CsSb$_{2}$I$_{7}$ [Fmm2, orthorhombic] by r²SCAN, of the electrons alone, at long wavelengths => birefringence 0.437, refr. index 2.724
YIr/6H-SiC(000$\bar{1}$) interface by DFT-r2SCAN => interfacial energy σ 1.21 J/m2
SrCaCu2O4 [Amm2] by r²SCAN shifted to the HSE06 gap => static refractive index n(0) 2.17, ε$_{∞}$ 4.69, index of refraction n for 589 nm light 2.31, Δn (long-wavelength limit) 0.792, double refraction for 589 nm light 1.052, lowest photon energy with direct absorption coefficient α$_{dir}$ ≥ 1 μm⁻¹ 3.39 eV
Co5Ag3 [Cmmm] by PBEsol+DMFT => highest long-lived on-site d-electron moment in the paramagnetic (PM) phase 1.514 μB, max. instantaneous d moment 1.818 μB, quasiparticle mass renormalization 5.470
PbO [Cmcm, orthorhombic] by r²SCAN+rVV10 => calculated E$_{gap}$ 1.65 eV; vs lab value: PbO (tetragonal alpha-PbO (litharge), P4/nmm): band gap 1.8 eV (single crystal, reflectivity)
Ga$_{5}$NiU [P4/mmm, tetragonal] by SevenNet-l3i5 (machine-learned potential) (remark: not the ground state) => volume per atom 17.6 Å3/atom; vs lab value: volume 17.32 Å³/atom (diffraction)
C$_{6}$H$_{9}$BBr$_{3}$P [P2$_{1}$/c, monoclinic] by r²SCAN with spin–orbit coupling => hole-band spin splitting 0.00 meV, valence-band spin-splitting strength α$_{v}$ 0.00 eV Å, SOC-induced conduction-band spin splitting 0.00 meV, linear spin-splitting coefficient of the conduction band 0.00 eV Å
CsSeCN [Pnma, orthorhombic], interstitial H atom, at the defect's most favorable μ limit by r²SCAN+rVV10 with HSE06 band edges => formation energy at the VBM for charge state +1 0.02 eV, formation energy at the VBM for charge state 0 1.99 eV, formation energy at the VBM for charge state -1 4.25 eV
AgRaNaAs$_{2}$ [F222, orthorhombic] by PET-MAD-S 1.6 (machine-learned potential) => Hill shear modulus 23.54 GPa, modulus of elasticity (Hill average) 59.70 GPa, polycrystalline Poisson's ratio ν (Hill average) 0.268, longitudinal wave speed c$_{L}$ in a polycrystal 3.369 km/s, transverse sound velocity v$_{t}$ of the polycrystalline aggregate 1.897 km/s, θ$_{D}$ from elastic constants 212.8 K
Cr$_{2}$Ra$_{2}$OSe$_{2}$F$_{2}$ [I4/mmm, tetragonal] by DFT-r2SCAN => magnitude of the Cr spin magnetic moment with spin-orbit coupling 3.06 μB
Al$_{6}$Ca$_{2}$Sr [P6/mmm, hexagonal] by DFT-r2SCAN => worst-axis ρ$_{0λ}$ 20.2 ×10⁻¹⁶ Ω m²
Co2CuGe2 [Pmma] by DFT-r2SCAN => saturation magnetic polarisation J$_{s}$ 0.16 T, spin polarization ratio at the Fermi level 0.0 %
AlGa$_{2}$Ag$_{6}$ [P$\bar{1}$, triclinic] by DFT-r2SCAN => EFG tensor eigenvalue V$_{zz}$ for Ga 1.58 ×10²¹ V/m², η of the EFG at Ga 0.98, unsigned quadrupole coupling constant (QCC) of Ga 6.53 MHz, highest-frequency Ga NQR line 3.75 MHz, EFG tensor eigenvalue V$_{zz}$ for Al 0.99 ×10²¹ V/m², η of the EFG at Al 0.70
Nb4AlC2P [P-6m2] by DFT-r2SCAN => modulus of elasticity in shear 125 GPa, Young's modulus 310 GPa, Poisson's ratio 0.24, calculated density 6.65 g/cc, bulk modulus B 196 GPa, universal anisotropy index (5G_V/G$_{R}$ + K$_{V}$/K$_{R}$ − 6) 0.47
Cu$_{2}$Ru$_{2}$YC [P4/mmm, tetragonal] by optPBE-vdW => calculated E$_{gap}$ 0.00 eV
Sn$_{4}$Au$_{2}$Ni [R$\bar{3}$m, rhombohedral] by DFT-r2SCAN => lightness (L*) 86, CIELAB a* -1, CIELAB b* (+ yellow, − blue) -1, chroma in the CIE L*a*b* colour space 1